DFT results

CsNiS₂ (Immm, orthorhombic) by r2SCAN+rVV10 → largest atomic moment 1.05 μB, magnetisation 0.00 T, lead of parallel spins over the best other order -121 meV per magnetic atom
Cs₂NaCrI₆ (P-3m1, trigonal) by r2SCAN+rVV10 → largest atomic moment 3.11 μB, magnetisation 0.00 T, lead of parallel spins over the best other order -4 meV per magnetic atom
LiFe₆Ge₆ (P6/mmm, hexagonal) by DFT-r2SCAN → largest atomic moment 2.39 μB, magnetisation 0.00 T, size of the spin polarisation at Fermi level 0.0 %, lead of parallel spins over the best other order -37 meV per magnetic atom
Tl2Mn3Se4 (Ibam) by DFT-r2SCAN → largest atomic moment 4.07 μB, magnetisation 0.00 T, lead of parallel spins over the best other order -284 meV per magnetic atom
CoCrO₃(PO₄) (P2₁, monoclinic) by r2SCAN+U → largest atomic moment 2.97 μB, magnetisation 0.00 T, lead of parallel spins over the best other order -19 meV per magnetic atom
La₂MnScO₆ (P2₁/c, monoclinic) by DFT-PBE → largest atomic moment 3.13 μB, magnetisation 0.00 T, lead of parallel spins over the best other order -6 meV per magnetic atom
NaLiMnS₂ (P3m1, trigonal) by r2SCAN+rVV10 → largest atomic moment 4.11 μB, magnetisation 0.00 T, lead of parallel spins over the best other order -101 meV per magnetic atom
CuFeSiO₄ (Imma, orthorhombic) by r2SCAN+U (remark: the magnetic order is undecided) → largest atomic moment 3.45 μB, magnetisation 0.00 T, lead of parallel spins over the best other order -1 meV per magnetic atom
VRe₃Ru₂ (P-62m, hexagonal) by DFT-r2SCAN → largest atomic moment 0.77 μB, magnetisation 0.15 T, size of the spin polarisation at Fermi level 12 %, lead of parallel spins over the best other order 4.1 meV per magnetic atom
Eu(PF6)Cl (P4/nmm) by r2SCAN+rVV10 (remark: the magnetic order is undecided) → largest atomic moment 6.82 μB, magnetisation 0.64 T, lead of parallel spins over the best other order 0.0 meV per magnetic atom
Fe₂Sc₂Mo₂O₁₃ (P312, trigonal) by DFT-r2SCAN (remark: the magnetic order is undecided) → largest atomic moment 3.76 μB, magnetisation 0.09 T, lead of parallel spins over the best other order -56 meV per magnetic atom
Sc₅NiSi₄ (Cmcm, orthorhombic) by DFT-r2SCAN → largest atomic moment 0.08 μB, magnetisation 0.04 T, size of the spin polarisation at Fermi level 8 %, lead of parallel spins over the best other order 1 meV per magnetic atom
AgRuO₃ (R-3c, rhombohedral) by DFT-PBE → largest atomic moment 1.02 μB, magnetisation 0.00 T, lead of parallel spins over the best other order -67 meV per magnetic atom
Cu₂IO₆ (C2/c, monoclinic) by r2SCAN+rVV10 → largest atomic moment 0.97 μB, magnetisation 0.12 T
RbMnP (P4/nmm) by DFT-HSE06 → largest atomic moment 4.24 μB, magnetisation 0.00 T, lead of parallel spins over the best other order -282 meV per magnetic atom [measured: ordered moment 3.87 μB (powder, for Mn, 12.5 K, neutron diffraction)]
Cu₂Ni₆O₇(OH)₂ (C2/m, monoclinic) by r2SCAN+rVV10 → largest atomic moment 1.61 μB, magnetisation 0.00 T, lead of parallel spins over the best other order -58 meV per magnetic atom
cubic perovskite KMnF₃ by DFT-HSE06 → largest atomic moment 4.25 μB, magnetisation 0.00 T, lead of parallel spins over the best other order -34 meV per magnetic atom [measured: ordered moment 5.1 μB (perovskite, for Mn, neutron diffraction)]
ZnNiO₂ (P4/mmm, tetragonal) by DFT-r2SCAN → largest atomic moment 1.58 μB, magnetisation 0.00 T, lead of parallel spins over the best other order -172 meV per magnetic atom
CrMnP (P-62m, hexagonal) by DFT-r2SCAN → largest atomic moment 3.62 μB, magnetisation 0.43 T, size of the spin polarisation at Fermi level 29 %, lead of parallel spins over the best other order -15 meV per magnetic atom
CrB-type LuGa by DFT-r2SCAN → largest atomic moment 0.07 μB, magnetisation 0.05 T, size of the spin polarisation at Fermi level 25 %, lead of parallel spins over the best other order 3 meV per magnetic atom
Y₅I₈ (C2/m, monoclinic) by r2SCAN+rVV10 → largest atomic moment 0.31 μB, magnetisation 0.01 T, size of the spin polarisation at Fermi level 13 %, lead of parallel spins over the best other order -24 meV per magnetic atom
K₂MgCrF₆ (I4/mmm, tetragonal) by r2SCAN+U (remark: the magnetic order is undecided) → largest atomic moment 3.12 μB, magnetisation 0.34 T, lead of parallel spins over the best other order 0.0 meV per magnetic atom
Au3Cr2F12 (P-31m) by r2SCAN+U → largest atomic moment 2.34 μB, magnetisation 0.10 T, lead of parallel spins over the best other order -56 meV per magnetic atom
Lu₃Br₈ (P-3m1, trigonal) by r2SCAN+rVV10 → largest atomic moment 0.13 μB, magnetisation 0.03 T, size of the spin polarisation at Fermi level 68 %, lead of parallel spins over the best other order 8 meV per magnetic atom